## B₃N₂As [I4̄m2]
PBEsol results
effective mass of electrons: 0.27 mₑ

## GaAlSb₂ [I4̄2d]
r²SCAN results
effective mass of electrons: 0.17 mₑ

## willemite-II Si3N4 [I-43d], -4.5% biaxial strain in the (110) plane
PBE+D3(BJ) results
effective mass of electrons: 0.57 mₑ
experiment: Si3N4 (amorphous): electron mass = 0.5 m_e (film, approximate value)

## Zn₂STe [R3m], -1% [0001] uniaxial strain
LDA results
effective mass of electrons: 0.12 mₑ

## LiBaAs [P6₃/mmc]
LDA results
remark: doubtful
effective mass of electrons: 0.35 mₑ

## SnAs₂O₆ [P3̄1m]
r²SCAN results
effective mass of electrons: 0.35 mₑ

## InGeTe₃ [R3̄]
r2SCAN+rVV10 results
effective mass of electrons: 0.21 mₑ

## ZrSnSe₄ [P3m1]
RPBE results
effective mass of electrons: 0.45 mₑ

## defect chalcopyrite cadmium gallium selenide [I4̄]
PBEsol results
effective mass of electrons: 0.13 mₑ
experiment: electron mass = 0.14 m_e (single crystal, 13 K, analysis of measured exciton spectra)

## TiNiSi [F4̄3m], +1.2% [001] uniaxial strain
TASK results
remark: doubtful
effective mass of electrons: 0.93 mₑ

## C [Fd-3m], -1.6% biaxial strain in the (001) plane
WC results
effective mass of electrons: 0.39 mₑ
experiment: unstrained C (diamond, Fd-3m): electron mass = 0.386 m_e (single crystal, conductivity, time-resolved cyclotron resonance)

## TlInSe₂ (thallium indium diselenide) [I4/mcm]
r²SCAN results
effective mass of electrons: 0.44 mₑ

## LuI3 [R-3]
r²SCAN results
effective mass of electrons: 1.10 mₑ

## villiaumite (sodium fluoride), P = 1.5 GPa
revPBE results
effective mass of electrons: 0.58 mₑ

## zinc-blende SiGe [F-43m], +1% biaxial strain in the (001) plane, other dimensions held
PBEsol results
effective mass of electrons: 0.28 mₑ

## TlYTe₂ [R3̄m]
PBEsol results
remark: doubtful: the gap is so narrow that the bands may be inverted
effective mass of electrons: 0.55 mₑ